First-principles data

With DFT-HSE06, we obtain for ThGeO4 [I41/amd] a calculated minimum direct band gap of 6.01 eV, a calculated band gap with SOC of 5.75 eV, a density of 7.13 g/cc and an energy relative to competing phases of -33 meV/atom. In experiments on it, the density is 7.16 g/cm³ (zircon (β), X-ray density). Calculations on Na2BiAcF8 [Pmmm] with DFT-HSE06 yield a calculated minimum direct band gap of 6.73 eV, a calculated band gap with SOC of 5.36 eV and a calculated smallest same-k valence-to-conduction gap with SOC of 5.84 eV. With DFT-HSE06, we obtain for hexagonal YInO3 [P63cm] a calculated minimum direct band gap of 3.91 eV, a density of 6.00 g/cc and an energy relative to competing phases of 1 meV/atom. Calculations on CsLiSi2 [Fd-3m] with DFT-HSE06 yield a calculated minimum direct band gap of 1.17 eV and a calculated band gap with SOC of 1.17 eV. Calculations on Pb4MgS5 [C2/m] with r²SCAN+rVV10 yield a calculated minimum direct band gap of 1.26 eV. With DFT-r2SCAN, we obtain for Li2Pt(OH)6 [P21/c] a calculated minimum direct band gap of 3.12 eV and a calculated band gap with SOC of 3.04 eV. Calculations on TlGaTe2 [I4/mcm] with r²SCAN0 yield a calculated minimum direct band gap of 1.86 eV. With DFT-r2SCAN, we obtain for Ag2PdF5 [Immm] a calculated minimum direct band gap of 0.75 eV. Calculations on Sr2MoO5 [Pnma] with DFT-r2SCAN yield a calculated minimum direct band gap of 2.87 eV. With r²SCAN+U, we obtain for Rb2MnU3O11 [R-3c] a calculated minimum direct band gap of 1.93 eV and a calculated band gap with SOC of 1.51 eV. Calculations on Sr2InTaO6 [I4/m] with DFT-HSE06 yield a calculated minimum direct band gap of 5.92 eV, a calculated band gap with SOC of 5.90 eV and a calculated smallest same-k valence-to-conduction gap with SOC of 5.90 eV. Experiment gives Sr2InTaO6 (P21/c) a band gap of 3.84 eV (powder, diffuse reflectance). With DFT-HSE06, we obtain for YAG (Y3Al5O12) (structure relaxed at the r²SCAN level) a calculated minimum direct band gap of 6.26 eV. As measured, Y3Al5O12 (Ia-3d) has a band gap of 6.5 eV. Calculations on Cd3VCl8 [R-3m] with r²SCAN+U+rVV10 yield a calculated minimum direct band gap of 2.44 eV. Calculations on CaMgBr4 [C2/m] with r²SCAN+rVV10 yield a calculated minimum direct band gap of 4.76 eV. Calculations on ScSe2 [C2/m] with DFT-HSE06 yield a calculated minimum direct band gap of 1.70 eV. Calculations on 2H-LiNbS2 with DFT-HSE06 yield a calculated minimum direct band gap of 1.95 eV and a calculated band gap with SOC of 1.14 eV.